DFT results

KZn2F5 (space group Cmmm) was studied in r²SCAN, where its volume equals 12.8 A^3/atom.
Within PBE+D3(BJ), a sheet of WMoS4 (space group Cm) (1 layer) is found to have a cleaving energy of 0.54 J/m².
cubic cesium cadmium trichloride (space group Pm-3m) was studied in MACE-MPA-0+D3(BJ) (machine-learned potential), where its volume equals 29.3 A^3/atom. Experimentally, CsCdCl3 (Pm-3m) has a volume of 28.12 Å³/atom (diffraction).
Within r²SCAN, MgPo (space group F-43m) is found to have a net spin moment of 0.00 Bohr magnetons per atom.
Within AM05, half-Heusler ZrCoSb (constrained to the ZrCoBi lattice) is found to have a largest atomic spin magnetic moment of 0.000 Bohr magnetons.
Hf3Ni2Ge3 (space group Cmcm) was studied in r²SCAN+rVV10, from the Fermi surface, where its ⟨ħω_p⟩ equals 3.20 eV.
Within r²SCAN, Cs7Th6Cl31 (space group R-3) is found to have a density ρ of 4.23 g cm⁻³, a ΔE vs. competing phases of 33 meV per atom and a cohesive energy of 4.30 eV per atom.
cubic trirubidium antimonide was studied in diffusion Monte Carlo on cohesion (with LDA's fixed nodes), where its DMC cohesive energy equals 1.76 eV per atom.
Within HSE06@PBE, Ba2CaWS6 (space group I4/m) (-2% biaxial strain in the (001) plane) is found to have a calculated direct gap Eg,dir of 1.228 eV.
Within r²SCAN, Mn3GeC (space group Pm-3m) is found to have a density ρ of 6.48 g cm⁻³, a ΔE vs. competing phases of 43 meV per atom, a cohesive energy of 4.33 eV per atom and a N(EF) of 0.67 per eV per atom.
a (10-11)-oriented hexagonal antiperovskite Ba3SbN surface (space group P63/mmc) was studied in r²SCAN+rVV10 (remark: may be polar), where its surface energy per unit area equals 0.65 J/m².
Within r²SCAN, Sr2LaSiCl3 (space group P4/mmm) is found to have a bulk elastic modulus of 37 GPa.
Within GGA-PBEsol, BaCu2Al2 (space group I4/mmm) (wavelength: 555, thickness: 10) is found to have a CIE b* of 1, a chroma C* of 1, a solar absorptance of a flat surface of 34 %, a visible light transmission (VLT) at 10 nm film thickness of 26 %, a hyperbolic bandwidth of 0.00 eV and a 555 nm reflectivity contrast between light polarizations of 12 points.
Within DFT-LDA, a freestanding sheet of ordered GaTe0.5Se0.5 (bilayer, 180° twist, Te above a hollow site) is found to have a calculated direct gap Eg,dir of 0.843 eV.
Within r²SCAN, cesium metazirconate (space group Cmcm) is found to have a density ρ of 5.15 g cm⁻³, a ΔE vs. competing phases of -79 meV per atom and a cohesive energy of 5.26 eV per atom. As measured, Cs2ZrO3 (Cmcm) has a density of 5.2 g/cm³ (orthorhombic, theoretical (X-ray) density).
AlB2-type zirconium boride was studied in DFT-LDA, where its near-Fermi-level density of states (DOS, window half-width ≈ 0.4 eV) equals 0.092 states/eV per atom.
Within GGA-PBEsol, antifluorite dilithium selenide (space group Fm-3m) is found to have a highest Gamma-point phonon wavenumber of the calculated cell of 351.8 cm⁻¹.
Within HSE, KMnHO (space group Cc) is found to have a calculated minimum direct band gap of 3.36 eV.
Within r²SCAN+rVV10, ordered Ta0.5Nb0.5O2Br (space group P21/m) is found to have a splitting between the top two valence bands at the VBM of 0.36 eV, a smallest vertical gap to the next band up among states near the conduction band edge of 0.20 eV, a smallest energy separation to the next band among states near the valence band maximum of 0.05 eV and an average in-plane electron effective mass of 0.36 m0.
Within HSE, orthorhombic divanadium pentoxide (space group Pmmn) is found to have a calculated energy band gap of 3.33 eV. When it is measured, the optical gap is 2.08 eV (orthorhombic Pmmn, powder, 300 K, UV-vis diffuse reflectance).
Within PBE+D3, zinc-blende AlP (space group F-43m) (+0.5% biaxial strain in the (001) plane) is found to have a calculated direct gap Eg,dir of 3.132 eV. Measurements on unstrained AlP (zincblende, F-43m) find a smallest direct gap of 3.62 eV (298 K).
Within GGA-PBEsol, Ti2CSn MAX phase (space group P63/mmc) (-1% uniaxial strain along [0001]) is found to have a mean lateral strain ε_lat of 0.216 %.
Within HSE, Li3TcO5 (space group P-1) is found to have a calculated minimum direct band gap of 3.08 eV.
Within r²SCAN+U+rVV10, LiVMoCl6 (space group P312) is found to have a density ρ of 3.00 g cm⁻³.